Simulation summary

compound & symmetry & system & method & calculated energy gap [eV] & experiment \\
\hline
SrAl$_2$O$_4$ & P2$_1$ & r2SCAN-optimized structure & CAM-B3LYP & 9.1 & optical gap 6.5 eV (onset of fundamental absorption in VUV spectra) \\